Computed values

Cu₂Pd₃Sc₂ (C2/m, No. 12) by r²SCAN => volume 15.4 Å3/atom
PtHfGe (Pnma, No. 62), (010) in-plane biaxial strain of +1% by MACE-MPA-0 (machine-learned potential) => volume 17.2 Å3/atom
MnMg₃I₈ (R3̄m, No. 166) by r2SCAN+U+rVV10 => volume 34.3 Å3/atom
beta-NiLaSb₃ by r²SCAN => volume 25.0 Å3/atom; vs experiment: volume 24.38 Å³/atom (298 K, diffraction)
Cr₈BC₃ (P422, No. 89) by SevenNet-l3i5 (machine-learned potential) => volume 9.1 Å3/atom
ZnCaAs (C2/m, No. 12) by PBEsol+D3 => volume 21.4 Å3/atom
La2P (I4/mmm), -1.5% biaxial strain in the (001) plane by SevenNet-0 (machine-learned potential) => volume 27.1 Å3/atom
VWTa₂S₈ (Imm2, No. 44), at 0.5 GPa by r2SCAN+D3(BJ) => volume 18.4 Å3/atom
BeKAs (P6̄m2, No. 187) by LDA => volume 21.2 Å3/atom
ZrRuAl (Cmcm) by HISS => volume 16.9 Å3/atom
Zn₄SeS₃ (Pmn2₁, No. 31) by r2SCAN+rVV10 => volume 20.1 Å3/atom
Ni₅Cr (P4/mmm, No. 123) by GGA-PBEsol => volume 10.5 Å3/atom
WTa₂HfO₁₀ (P4, No. 75), at 10 GPa by HSE => volume 12.3 Å3/atom
Ag₂Au₂CaBa (P3̄m1, No. 164) by r²SCAN => volume 25.7 Å3/atom
Al₃AgMg₃Ge₂ (P6̄2m, No. 189) by r²SCAN => volume 18.1 Å3/atom
CuBa₂O₂Cl (R3̄m, No. 166) by PET-MAD-S 1.6 (machine-learned potential) => volume 25.1 Å3/atom; vs experiment: volume 24.99 Å³/atom (diffraction)
Au₅Pt₃ (Cmmm, No. 65) by r²SCAN => volume 16.6 Å3/atom
Heusler AlHfPd₂ by r2SCAN+rVV10 => volume 16.1 Å3/atom
Cu₆PtPdMg₄ (R3̄m, No. 166), 2:2 superlattice by MACE-MPA-0 (machine-learned potential) => volume 15.1 Å3/atom
CoNi3Si4 (R3), +2% biaxial strain in the (11-20) plane by GGA-PBEsol => volume 11.2 Å3/atom
SnHg₅Se₄Te₂ (Pmm2, No. 25) by PET-MAD-S 1.6 (machine-learned potential) => volume 26.5 Å3/atom
YCa₂N₂ (R3̄m, No. 166) by r2SCAN+rVV10 => volume 19.8 Å3/atom
Ag2HgGeTe3S (Cm) by r2SCAN+rVV10 => volume 29.0 Å3/atom
Mo₂AgScO₈ (I4̄m2, No. 119), at 7.5 GPa by r²SCAN => volume 12.8 Å3/atom
Cr₃V₂ (I4/mmm, No. 139) by r²SCAN => volume 12.7 Å3/atom
HfTh₂Ca₃As₆ (C2/m, No. 12) by r2SCAN+rVV10 => volume 25.7 Å3/atom
Li₂N₈H₂₄Te₂ (P1̄, No. 2) by r2SCAN+rVV10 => volume 9.9 Å3/atom; vs experiment: volume 10.34 Å³/atom (123 K, diffraction)
BiInK₂I₆ (R3, No. 146) by HSE => volume 48.2 Å3/atom
LaGdPI2 (P3m1) by r2SCAN+rVV10 => volume 33.2 Å3/atom
CTe₂ (Pbcn, No. 60) by HSE06+D3 => volume 38.7 Å3/atom
Ba₄P₂O (P2₁/c, No. 14) by HSEsol => volume 30.7 Å3/atom
Pd2CuGa (P4/mmm), +1.6% biaxial strain in the (001) plane by PET-OMat-S (machine-learned potential) => volume 14.3 Å3/atom